[r2SCAN with HSE06 band edges] rhombohedral Cd4S5Zn (space group R3m), Cr_{Zn} (remark: further charges may be stable): emission width at 300 K (electron capture at charge +1) = 0.39 eV
[r²SCAN] NbV14W (space group Cmmm): electrons per atom (filled shells, Nb 4d) = 4.5, band centre from the Fermi level (filled shells, Nb 4d) = -2.03 eV, electrons per atom (filled shells, V 3d) = 4.0, band centre from the Fermi level (filled shells, V 3d) = -1.43 eV, electrons per atom (filled shells, W 5d) = 5.1, band centre from the Fermi level (filled shells, W 5d) = -2.16 eV
[r²SCAN] hexagonal Ga3RhSc3Sn2 (space group P-62m): elastic constant (C11) = 142 GPa, elastic constant (C12) = 58.3 GPa, elastic constant (C13) = 58.1 GPa, elastic constant (C33) = 172 GPa, elastic constant (C44) = 68.1 GPa
[r2SCAN+SOC] trigonal CaCl6RbY (space group P-31c): valence spin splitting = 0.00 meV, valence spin splitting coefficient α = 0.00 eV Å, conduction spin splitting = 0.00 meV, conduction spin splitting coefficient α = 0.00 eV Å
[r2SCAN+U] triclinic O4TiV (space group P1): mean electron effective mass = 2.80 electron masses
[PBEsol+D3(BJ)] trigonal Se2SnZn (space group P3m1), under 2 GPa pressure (remark: doubtful: the gap is so narrow that the bands may be crossed or inverted): calculated band gap = 0.13 eV
[r2SCAN+rVV10 with HSE06 band edges] I4/mmm In(110) on P3221 SiO2(01-11) (remark: this method failed a lab check: a barrier's change between two metals on one substrate): electron barrier = 3.16 eV, hole barrier = 4.71 eV
[r²SCAN] orthorhombic O4SiSn (space group Pmmm) (remark: without LO-TO splitting): highest zone-center phonon frequency = 933 cm⁻¹
[r2SCAN+rVV10] CuAu-type CuInTe2, at T = 300 K: lattice thermal conductivity (a) = 8.9 W/(m K), lattice thermal conductivity (b) = 8.9 W/(m K), lattice thermal conductivity (c) = 7.0 W/(m K) [experiment: CuInTe2 (chalcopyrite, I-42d): thermal conductivity = 4.9 W/(m K) (300 K)]
[r²SCAN] cubic Rh16Si7Zr6 (space group Fm-3m): interband ε2 (0.5 eV) = 100, interband ε2 (0.75 eV) = 49, interband ε2 (1 eV) = 49, interband ε2 (1.25 eV) = 46, interband ε2 (1.5 eV) = 30, interband ε2 (2 eV) = 25
[r²SCAN] w-InN: isotropic shear modulus = 56.9 GPa, isotropic Poisson's ratio = 0.319, elastic constant C11 = 222 GPa, elastic constant C12 = 108 GPa, elastic constant C13 = 90.2 GPa, elastic constant C44 = 50.9 GPa [experiment: C12 = 104 GPa (wurtzite, 300 K); InN (P63mc): C11 = 225 GPa (film, grazing-incidence inelastic x-ray scattering), C13 = 108 GPa (film, grazing-incidence inelastic x-ray scattering), C44 = 55 GPa (film, grazing-incidence inelastic x-ray scattering)]
[r²SCAN] rhombohedral Al3Pt4Y (space group R-3m): resistivity times mean free path along worst axis = 35.7 ×10⁻¹⁶ Ω m²
[r²SCAN] tetragonal Ge3Ni4PtY2 (space group P-4m2): width of hyperbolic range = 0.00 eV, mean interband ε2 from 800 to 2500 nm = 32
[r2SCAN+U] monoclinic Ag2FeMn2O12P3 (space group C2): bulk modulus = 123 GPa
[r²SCAN] tetragonal InPdPt6 (space group P4/mmm): permittivity at 633 nm (ε1) = -15, permittivity at 633 nm (ε2) = 21
[r²SCAN] tetragonal AgAs2Sc (space group P4/nmm): permittivity at 633 nm (ε1) = 3.7, permittivity at 633 nm (ε2) = 21
[HSE06] monoclinic LaNbS4 (space group C2/c): mean distance from Nb to its 6 nearest neighbours = 2.467 Å
[r2SCAN+rVV10] cubic V3Sb(110)/cubic FeCo(110): work of separation = 4.98 J/m², shortest distance across = 2.27 Å, contact potential = -1.16 eV
[r2SCAN+rVV10 with HSE06 band edges] orthorhombic BaCuScSeTe2 (space group Cmcm), V_{Cu}, growth conditions most conducive to defect formation: formation energy with Fermi level in mid gap = 0.15 eV
[r2SCAN+rVV10] cubic As7In8Sb (space group F-43m), (111) surface plane, top layer 4 As, then In: work function = 5.84 eV
[r2SCAN shifted to the HSE06 gap] orthorhombic Cd2O8OsU (space group Cmmm): calculated onset above band gap = 0.27 eV, onset of direct absorption at 10 per μm = 2.91 eV, direct absorption at 589 nm = 3.6 per μm, efficiency of an ideal solar cell 0.5 μm thick by direct absorption = 22.3 %
[r2SCAN+U] tetragonal La2Mo2O7 (space group I41/a): Curie temperature = 181 K, mean field temperature = 273 K, Curie Weiss temperature = 273 K, magnon bandwidth = 99 meV, spin wave stiffness = 168 meV Å², exchange stiffness = 1.8 pJ/m
[r²SCAN] YAuSi (space group P63/mmc): plasma frequency = 3.58 eV, rms Fermi velocity = 4.66 ×10⁵ m/s, resistivity times mean free path = 21.1 ×10⁻¹⁶ Ω m², lowest plasma frequency = 3.05 eV, highest plasma frequency = 3.81 eV, resistivity times mean free path along best axis = 20.5 ×10⁻¹⁶ Ω m²
[r2SCAN with HSE06 band edges] orthorhombic CaO4Sc2 (space group Cmcm), N_{O}, at (0, 0, 0) on Wyckoff site 4a, growth optimized to form this defect (remark: further charges may be stable): formation energy with Fermi level at valence band top (charge 0) = 2.01 eV, formation energy with Fermi level at valence band top (charge -1) = 3.82 eV